| formula | symmetry | system | expt. | method | remark | result |
|---|---|---|---|---|---|---|
| Cu2HgGeTe2Se2 | C2, No. 5 | - | - | r2SCAN+rVV10 | - | magnitude of e²qQ/h at the Ge site 6.32 MHz; highest ν_NQR(Ge) 1.05 MHz; Te-site V_zz 40.9 ×10²¹ V/m²; electric field gradient asymmetry η at the tellurium nucleus 0.64; Se-site V_zz 25.0 ×10²¹ V/m²; electric field gradient asymmetry η at the selenium nucleus 0.50 |
| MnV2Se4S2 | R3m | - | - | r2SCAN+rVV10 | - | modulus of rigidity 23.1 GPa; Young's modulus E 58.2 GPa; Poisson's ratio σ 0.26; density 5.01 g cm⁻³; K 34.0 GPa; elastic anisotropy (universal index) 4.1 |
| La2MgZnN | P4/mmm, No. 123 | pressurized to 4.5 GPa | - | DFT (r2SCAN) | - | lowest optical phonon frequency at Γ (imaginary shown as negative) 20.34 cm^-1 |
| ordered Cs0.2Na0.8H | C2/m, No. 12 | - | - | DFT-PBEsol | - | atomic volume 18 Å³ per atom |
| GeSb2Te4 | R3m, No. 160 | valence-band holes | - | r2SCAN+SOC | The undoped crystal's own electrons and holes change the coefficient by 10 μV/K or more up to 10¹⁹ per cm³ at 300 K, up to 10²⁰ at 600 K and up to 10²⁰ at 900 K, and the second set's often at heavier doping and lower temperature too. Those values hang on the overlap, and on giving electrons and holes the same relaxation time. r2SCAN can close a real gap. HSE06 gives these bands no gap | Seebeck coefficient S at T = 600 K and doping concentration 1e+18 cm⁻³ 26 μV K⁻¹; Seebeck coefficient S at T = 600 K and doping concentration 1e+19 cm⁻³ 37 μV K⁻¹; Seebeck coefficient S at T = 600 K and doping concentration 1e+20 cm⁻³ 87 μV K⁻¹; Seebeck coefficient S at T = 600 K and doping concentration 1e+21 cm⁻³ 39 μV K⁻¹ |
| In4Nb3O6 | P21/m | - | - | r2SCAN+rVV10 | - | atomic volume 15 Å³ per atom |
| 1T-NbTe2 | - | - | NbTe2 (C2/m): volume = 26.20 Å³/atom (diffraction) | r2SCAN+D3(BJ) | - | atomic volume 27 Å³ per atom |
| Y2AsO | Pmmn, No. 59 | - | - | DFT (r2SCAN) | - | per-atom electron population of the occupied Y(4d) states 1.8; normalized first moment of the occupied Y 4d projected density of states about E_F -3.43 eV; per-atom electron population of the occupied As(4s) states 1.5; normalized first moment of the occupied As 4s projected density of states about E_F -11.14 eV; per-atom electron population of the occupied As(4p) states 4.0; normalized first moment of the occupied As 4p projected density of states about E_F -3.09 eV |
| ordered Ba0.5Sr0.5Bi2O4 | Cm, No. 8 | - | - | DFT (LDA) | doubtful | hole eff. mass (directional harmonic avg.) 2.165 m_e |
| c-Zr3N4 (3 2 1) | I-43d, No. 220 | - | - | DFT (r2SCAN) | - | surface energy σ 2.0 J m-2 |
| InSn4Bi | C2/m, No. 12 | - | - | DFT (r2SCAN) | - | atomic volume 29 Å³ per atom |
| ScBiSb2Se2Te4 | Pm | +0.5% biaxial strain in the (010) plane | - | vdW-DF-C09 | - | atomic volume 30 Å³ per atom |
| Zn3GaAlSe6 (11-20) | R3, No. 146 | outermost layer Zn2Se2 (out of Zn2Se3), subsurface GaAlSe3, from the bulk band edges | - | hybrid DFT (HSE06) | - | surface IP 6.3 eV |
| K4SnO4 | P-1, No. 2 | Sn_K, Wyckoff site 2i, x = 0.22, y = 0.46, z = 0.12 | - | hybrid DFT (HSE06) | - | (3+/1+) level relative to the valence band maximum 1.46 eV; (3+/1+) level's depth below the conduction band minimum 2.55 eV |
| Pd2PtSn4 | C2/m, No. 12 | - | - | DFT (r2SCAN) | - | N_4d(E_F) of Pd in states/(eV·Pd atom) 0.20; N_5d(E_F) of Pt in states/(eV·Pt atom) 0.20; N_5s(E_F) of Sn in states/(eV·Sn atom) 0.077; N_5p(E_F) of Sn in states/(eV·Sn atom) 0.38 |
| ZrHfAg | P4/nmm, No. 129 | - | - | DFT-PBEsol | - | computed E_gap 0.0 eV |
| MgAs2 | I4_122, No. 98 | - | - | DFT (r2SCAN) | - | electronic part of the relative permittivity (ε_el) 9.33; lattice contribution to the static dielectric constant 3.59; real part of the refractive index 3.06; refractive index anisotropy (Δn) 0.128; reflectance in the transparent region below the gap 0.257; clamped-ion polarisability 12.7 Å³ per formula unit |
| TaRh2Pt6 | P4_2/mnm, No. 136 | - | - | DFT (r2SCAN) | - | reflectivity at 450 nm 63 %; reflectivity at 550 nm 60 %; reflectivity at 633 nm 65 %; reflectivity at 650 nm 66 % |
| 2H-PbI2 | - | - | - | r2SCAN shifted to the HSE06 gap+SOC | - | computed absorption onset relative to the band gap 0.06 eV; E_onset (direct absorption, α = 10/μm) 2.64 eV; linear absorption coefficient (direct transitions, 589 nm) 0.94 per μm; ideal solar cell efficiency for a 0.5 μm thick absorber with direct absorption only 19.7 % |
| CsMg2Hg2As3 | P-4m2, No. 115 | - | - | r2SCAN+rVV10 | - | electron effective mass m* 0.11 m_e |
| melt-quenched amorphous Nb28.57O71.43 | - | F_O, site average at E_F = E_v, μ values from the F2 and O2 molecules | - | DFT (r2SCAN) | the same calculation in HSE06 failed its lab check; a learned potential made the glass | defect formation energy E_f in the +1 charge state -3.28 eV; defect formation energy E_f in the 0 charge state -0.17 eV; defect formation energy E_f in the -1 charge state 2.95 eV |
| La4Zn5P | P2_1/m, No. 11 | - | - | DFT (r2SCAN) | - | atomic volume 25 Å³ per atom |
| BaScZn2 (1 1 0) | P4/mmm, No. 123 | thickness t = 7.5 Å | - | DFT (r2SCAN) | - | computed E_gap 0.0 eV |
| melt-quenched amorphous 87ZrO2-13Y2O3 (mol%) | - | - | - | r2SCAN+rVV10 | a learned potential made the glass | Cahill–Pohl κ_min at 300 K 1.0 W/(m·K); high-T Cahill-Watson-Pohl minimum thermal conductivity 1.2 W/(m·K); longitudinal sound speed c_L 5.84 km s⁻¹; shear wave speed 3.04 km s⁻¹ |